Calculated properties

## Fr3O6RbTe2 [P-3m1, trigonal]
r²SCAN+rVV10 shifted to the HSE06 gap results
direct absorption onset at α = 1 μm⁻¹: 4.69 eV
calculated onset–gap separation (E_onset − E_gap): 0.14 eV
direct absorption onset at α = 10 μm⁻¹: 4.78 eV
direct optical absorption coefficient α at λ = 589 nm: 0.00 per μm
theoretical maximum power conversion efficiency of a 0.5 μm thick solar cell from direct absorption: 0.0 %

## Fe2LuO4 [R-3m, rhombohedral]
vdW-DF2 results
remark: in its own antiferromagnetic order
net magnetization: 0.00 μ_B/atom
measured: net moment = 0.414 μB/atom (a saturated moment, from the magnetisation)